Calculated properties

Gd2Ni2Al (Immm, no. 71) by DFT-r2SCAN → aluminum 3p occupation number per atom 2.4, Al 3p-band center vs. E_F (occupied states) -2.43 eV
GdV2O4 (C2, no. 5) by r2SCAN+U → log-log slope of magnetic moment versus volume 0.10, hydrostatic bulk modulus 166 GPa
C20H10F10 (P-1, no. 2) by r2SCAN+rVV10 → carbon 2p occupation number per atom 2.5, occupied C 2p band center relative to the valence band maximum -5.25 eV, hydrogen 1s occupation number per atom 0.7, occupied H 1s band center relative to the valence band maximum -5.79 eV, fluorine 2p occupation number per atom 5.1, occupied F 2p band center relative to the valence band maximum -6.70 eV
CdHgZn2S4 (I-4), neutral Hg vacancy, 32-atom cell by TPSS (remark: doubtful: the moment doesn't fit the electron count, so bands are partly filled on this k-mesh) → calculated largest E_g near the Fermi energy 1.227 eV, calculated E_gap (HOMO-LUMO) 0.000 eV
NiGaAtO6 (P-31c, no. 163) by r2SCAN+U → volume 11.3 Å^3/atom
YSe2S (Cmcm, no. 63) by r2SCAN+rVV10 → lightness (L*) 86, colour parameter a* -5, color parameter b* 17, chroma C* 18
Ba4Ir3NbO12 (R-3m, no. 166) by DFT-r2SCAN → net spin moment 0.00 Bohr magnetons per atom
Zn5Al (Amm2) by DFT-r2SCAN → elastic tensor component C44 25.5 GPa, elastic tensor component C55 13.0 GPa, elastic tensor component C66 6.7 GPa
BaZnS2 (Pnma, no. 62), absolute temperature 300 K by r2SCAN+rVV10 → phonon frequency at which cumulative κ_lat reaches 50% of the total 65 cm^-1, phonon frequency at which cumulative κ_lat reaches 90% of the total 187 cm^-1
AlGeS (R-3m, no. 166) by HSE06 with spin-orbit coupling where it matters, at 300 K → n-type DOS effective mass m_d* at the HSE06 level 1.89 m0
cubic CaTe (100) on an orthorhombic YF3 (010) substrate by r2SCAN+rVV10 → work of separation 0.39 J/m², d_min (film–substrate) 2.34 Å, interfacial dipole energy -0.04 eV
luzonite-type In0.25Ga0.75P (P-43m, no. 215), Mg_In, in the growth environment that most promotes this defect by r2SCAN with HSE06 band edges → energy of formation for net charge 0 with the electron chemical potential at the VBM 1.30 eV, energy of formation for net charge -1 with the electron chemical potential at the VBM 1.36 eV
CsCO2N6 (P21/c, no. 14) by DFT-r2SCAN → volume 15.7 Å^3/atom; vs experimental value: volume 15.32 Å³/atom (173 K, diffraction)
melilite-type strontium magnesium disilicate, electrons as charge carriers by r2SCAN with spin–orbit coupling → (PF/τ)_max (300 K) 2.8 ×10¹⁰ W/(m K² s), (PF/τ)_max (600 K) 7.8 ×10¹⁰ W/(m K² s), (PF/τ)_max (900 K) 14 ×10¹⁰ W/(m K² s)
CuNiS2 (Cmc21) by DFT-HSE06 → max abs(m) in Ni atomic spheres 0.93 μB
AcFeN3 (C2/m) by DFT-r2SCAN → energy above hull (E_hull) 163 meV per atom, crystal binding energy relative to isolated atoms 5.10 eV per atom, crystallographic density D_x 6.33 g/cm³, ΔH_f (incl. SOC) -0.589 eV per atom
ScLiIn2 (P4/mmm, no. 123) by MACE-MPA-0 (machine-learned potential) (remark: doubtful: it relaxed to a cell whose proportions differ from the given one's by over 8%; without LO-TO splitting) → highest phonon wavenumber at q = 0 (without LO–TO splitting) 261 cm^-1
Ca2Ni2Cu (Immm, no. 71) by DFT-r2SCAN → N(E) within ~0.2 eV of E_F 0.477 states/eV per atom, isotropic shear modulus μ (Hill approximation) 32.47 GPa, Young's modulus E in the Hill approximation 84.26 GPa, ν_H 0.297, polycrystalline longitudinal sound velocity 4.865 km s⁻¹, v_t (polycrystal) 2.612 km s⁻¹
SrIn2GeSi (P3m1, no. 156) by DFT-r2SCAN → ρλ along the worst axis 164 ×10⁻¹⁶ Ω m²
SrRhInSn (R3m) by DFT-r2SCAN → EFG tensor eigenvalue V_zz for Sr -5.47 ×10²¹ V/m², quadrupole asymmetry parameter for strontium 0.00, absolute value of the nuclear quadrupole coupling constant of strontium 40.4 MHz, max. NQR freq. (Sr) 6.73 MHz, EFG tensor eigenvalue V_zz for Rh 6.85 ×10²¹ V/m², quadrupole asymmetry parameter for rhodium 0.00
AcSbF8 (P21/m, no. 11) by DFT-r2SCAN → energy above hull (E_hull) 0.0 meV per atom, crystal binding energy relative to isolated atoms 4.60 eV per atom, crystallographic density D_x 5.06 g/cm³, ΔH_f (incl. SOC) -3.279 eV per atom
Cs3SrZn2F9 (P-3m1) by DFT-HSE06 → calculated smallest direct band-gap energy E_g,dir 7.29 eV, calculated band gap with SOC 7.28 eV
Sc3AsTe2 (C2/c, no. 15) by DFT-r2SCAN → interband contribution to ε_2 at 0.5 eV 31, interband contribution to ε_2 at 0.75 eV 21, interband contribution to ε_2 at 1 eV 8.7, interband contribution to ε_2 at 1.25 eV 5.9, interband contribution to ε_2 at 1.5 eV 5.1, interband contribution to ε_2 at 2 eV 4.5
YMoMnSi2 (I-4m2, no. 119) by DFT-r2SCAN → crystallographic density D_x 5.74 g/cm³